Simulation summary

Calculations on L10 PdPt with GGA-PBE yield a DOS near EF (about ±0.4 eV) of 1.583 states/eV per atom and a mixing enthalpy (reference states: Pd and Pt, both in space group Fm-3m) of -25.04 meV atom⁻¹.
With HSE06+D3, we obtain for orthorhombic LaIn₂I₅ [Amm2] a cell volume per atom of 37.2 A^3/atom.
Calculations on orthorhombic CsZnAlS₃ [Amm2] with GGA-PBEsol yield a calculated minimum direct band gap of 2.89 eV.
Calculations on tetragonal CsNbI₄Cl₂ [I-4m2] with HSEsol yield a calculated E_gap of 1.15 eV.
With r²SCAN, we obtain for δ-TiH2 [Fm-3m] (at 4.5 GPa) a calculated E_gap of 0.00 eV. When TiH2 (Fm-3m) at ambient pressure is measured, the band gap is 0 eV (metallic, no gap).
Calculations on tetragonal FeMoO(PO₄) [P4₁22] with r²SCAN+U yield a net spin moment of 0.00 μB/atom.
Calculations on hexagonal CaHgPb [P6₃mc] with r²SCAN yield an E_f of -0.52 eV per atom.
With r²SCAN, we obtain for rhombohedral EuAl₂Sb₂O₇ [R32] a crystallographic density Dx of 4.89 g/cm^3 and an atomisation energy per atom of 5.37 eV per atom.
With GGA-PBE, we obtain for CsCl-type ScRu (ε_biax = +1% in the (001) plane) a cell volume per atom of 16.8 A^3/atom. When unstrained ScRu (Pm-3m) is measured, the volume is 16.43 Å³/atom (diffraction).
With GGA-PBEsol, we obtain for TiN an Allen–Dynes logarithmic average frequency of 36.2 meV, a clean-limit London penetration depth of 32 nm, a ξ0 (clean limit) of 71 nm, a superconducting gap anisotropy on the Fermi surface of 41 % and a λ⟨ω²⟩ of 1252 meV².
Calculations on β-PbF₂ with GGA-PBE (remark: doubtful) yield a harmonic average of the effective mass of holes over crystal directions of 5.334 m_0.
With DD-r²SCANH with spin-orbit coupling, we obtain for orthorhombic K₂ZrP₂ [Ibam] a calculated E_gap of 1.92 eV.
With Boltzmann equation in PET-MAD (on a structure that the potential relaxed and DFT didn't), we obtain for half-Heusler ThNiSn (temperature: 300) a MLIP-BTE mean free path Λ50 at 50% thermal conductivity accumulation at 300 K of 33.1 nm.
Calculations on orthorhombic CaPtAl [Pnma] with r²SCAN, from the Fermi surface yield an average plasma frequency of 4.15 eV.
With rev-vdW-DF2, we obtain for a two-dimensional structure of graphite (C) [P6₃/mmc] (2 monolayers) a cleavage energy of 0.39 J m⁻².
With r²SCAN+rVV10, we obtain for trigonal Ge₂TeI₂ [P-3m1] a crystallographic density Dx of 5.50 g/cm^3 and an atomisation energy per atom of 2.88 eV per atom.